compound	symmetry	case	theory	remark	result	experiment
tetragonal Mn3Co4Ga	I4/mmm, No. 139	-	r2SCAN meta-GGA	-	formation energy -0.16 eV/atom	-
monoclinic Na2PdF4	P21/c, No. 14	free holes	HSE06+SOC	-	highest power factor over relaxation time (300 K) 21 ×10¹⁰ W/(m K² s); highest power factor over relaxation time (600 K) 31 ×10¹⁰ W/(m K² s); highest power factor over relaxation time (900 K) 36 ×10¹⁰ W/(m K² s)	-
CsGdZnO3	Cmcm	-	r²SCAN shifted to the HSE06 gap	-	refractive index at 589 nm (along a) 1.92; refractive index at 589 nm (along b) 1.82; refractive index at 589 nm (along c) 1.89	-
orthorhombic Ti2Mn2Sn	Cmmm, No. 65	-	r2SCAN meta-GGA	-	unscreened plasma energy of free electrons 3.98 eV; least unscreened plasma energy over polarisations 3.06 eV; lowest plasmon 14.96 eV; sunlight absorbed by an opaque piece 43 %; daylight through a 10 nm film 24 %; width of hyperbolic range 0.00 eV	-
hexagonal Ti3Rh2IrGa3	P-62m, No. 189	-	r2SCAN meta-GGA	-	reflectance (450 nm) 47 %; reflectance (550 nm) 53 %; reflectance (633 nm) 50 %; reflectance (650 nm) 50 %	-
orthorhombic HfO3	Cmcm, No. 63	-	MS0	doubtful	hole mass (harmonic mean over directions) 3.469 m_e	-
wurtzite BN	-	-	HSE06 hybrid DFT	-	calculated widest gap near the Fermi level 6.535 eV; calculated gap between filled and empty levels 6.535 eV	BN (hexagonal, P63/mmc): band gap = 6.4 eV (approximate)
rhombohedral Rb2Hf3OF12	R-3m, No. 166	at 600 K	r2SCAN meta-GGA	-	cubic forces at classical thermal displacements percent of harmonic 22; four phonon percent of heat carrying phonons scattering 16; tunnelling percent of conductivity 55	-
InGaZnO4	R3m	at 10 GPa	evGW0@PBEsol	-	calculated smallest direct gap 3.609 eV	InGaZnO4 (R-3m) at ambient pressure: band gap = 3.27 eV (powder, optical gap)
tetragonal ScNi2Al2	P4/nmm, No. 129	-	r2SCAN meta-GGA	-	unscreened plasma energy of free electrons 4.41 eV; least unscreened plasma energy over polarisations 2.75 eV; lowest plasmon 15.85 eV; plasmonic quality −ε1/ε2 at 633 nm 0.19; sunlight absorbed by an opaque piece 37 %; daylight through a 10 nm film 31 %	-
tetragonal LiAg2VS4	I-42m, No. 121	-	r²SCAN+SOC	-	valence spin splitting 25 meV; valence spin splitting coefficient α 0.27 eV Å; conduction spin splitting 0.00 meV	-
α-MoO3	Pnma	-	DD-PBE0	-	calculated widest gap near the Fermi level 3.599 eV; calculated gap between filled and empty levels 3.599 eV	band gap = 3.2 eV (orthorhombic alpha-MoO3)
Na2CoHfF8	Cmmm	-	r²SCAN+U	-	calculated band gap 3.75 eV	-
tetragonal Ba4SrZn	P4/mmm, No. 123	-	r2SCAN meta-GGA	-	plasma frequency 1.80 eV; rms Fermi velocity 3.49 ×10⁵ m/s; resistivity times mean free path 58.3 ×10⁻¹⁶ Ω m²; lowest plasma frequency 0.48 eV; highest plasma frequency 2.18 eV; resistivity times mean free path along best axis 40.4 ×10⁻¹⁶ Ω m²	-
AuSn (10-11)/zinc-blende BN (110) stack	-	-	r²SCAN+rVV10	this method failed a lab check: work of separation	work of separation 0.51 J/m²	-
rhombohedral ScInSe2	R-3m, No. 166	-	AFQMC on cohesion (with the RPA's size correction)	-	cohesive energy by AFQMC 4.30 eV per atom; share of the cohesive energy that comes from correlation 41 %	-